Reported measurements

When LiNbF6 (R-3, hexagonal axes, 24 atoms per cell, 299 K, synchrotron powder XRD) is measured, the volume of the unit cell is 332.8 Å³.
Researchers measured Nd4RuMg (F-43m, Z = 16, powder X-ray diffraction) and found that its volume of the unit cell is 2741 Å³.
When Ni (Fm-3m, 4 atoms per cell, diffraction) is measured, the volume of the unit cell is 43.61 Å³.
When EuCu4Al8 (ThMn12 type, I4/mmm, Z = 2) is measured, the volume of the unit cell is 404.5 Å³.
Researchers measured KNaH6PtC4N4O3 (Cc, 80 atoms per cell, diffraction) and found that its volume of the unit cell is 1054 Å³.
When ZrC (face-centred cubic, Fm-3m, Z = 4) is measured, the volume of the unit cell is 103.2 Å³.
When Ag2MnInF7 (Imma, Z = 4) is measured, the volume of the unit cell is 655.2 Å³.
When AmOCl (tetragonal, P4/nmm, 6 atoms per cell) is measured, the volume of the unit cell is 108.5 Å³.
When (PbO)3(H2O) (tetragonal, P-421c, Z = 4, X-ray diffraction) is measured, the volume of the unit cell is 613.3 Å³.
When SrCaGe (Pnma, Z = 4, diffraction) is measured, the volume of the unit cell is 369.2 Å³.
When HfFeP (Pnma, Z = 4) is measured, the volume of the unit cell is 165.8 Å³.
Researchers measured Ca2RuO4 (Pbca, 28 atoms per cell, diffraction) and found that its volume of the unit cell is 355.4 Å³.